Calculated properties

According to r2SCAN, Bi2 Na1 O6 Sb1 (space group No. 146) has a band gap Eg neglecting spin-orbit coupling (r2SCAN) of 3.62 eV.
At the r2SCAN level, Cl5 Rb1 Zr1 (space group No. 15) shows a band gap Eg neglecting spin-orbit coupling (r2SCAN) of 3.32 eV.
According to r2SCAN, sodium thiocarbonate (Na2CS3) (space group No. 15) has a band gap Eg neglecting spin-orbit coupling (r2SCAN) of 1.47 eV.
According to r2SCAN, Cu1 La1 Se3 Sr1 (space group No. 11) has a band gap Eg neglecting spin-orbit coupling (r2SCAN) of 0.88 eV.
According to r2SCAN, Cs2 Li2 Se4 Si1 (space group No. 2) has a band gap Eg neglecting spin-orbit coupling (r2SCAN) of 2.85 eV.
At the r2SCAN level, ordered K0.5Na0.5PbBr3 (space group No. 146) shows a band gap Eg neglecting spin-orbit coupling (r2SCAN) of 3.17 eV.
At the r2SCAN level, Ca1 O1 Se1 Zn1 (space group No. 36) shows a band gap Eg neglecting spin-orbit coupling (r2SCAN) of 2.67 eV.
According to r2SCAN, C18H17N3OS (space group No. 2) has a band gap Eg neglecting spin-orbit coupling (r2SCAN) of 2.91 eV.
At the r2SCAN level, NaBa2CuH6 (space group Fm-3m) shows a band gap Eg neglecting spin-orbit coupling (r2SCAN) of 1.08 eV.
At the r2SCAN level, magnesium tin nitride (MgSnN2) (space group No. 33) shows a band gap Eg neglecting spin-orbit coupling (r2SCAN) of 1.58 eV. Measurements on MgSnN2 (alloy, Fm-3m) find a band gap of 2.3 eV.
At the r2SCAN level, BaY4Si3O13 (space group P63) shows a band gap Eg neglecting spin-orbit coupling (r2SCAN) of 5.19 eV.
According to r2SCAN, Ba3 Cl4 F4 Pb1 (space group No. 99) has a band gap Eg neglecting spin-orbit coupling (r2SCAN) of 4.90 eV.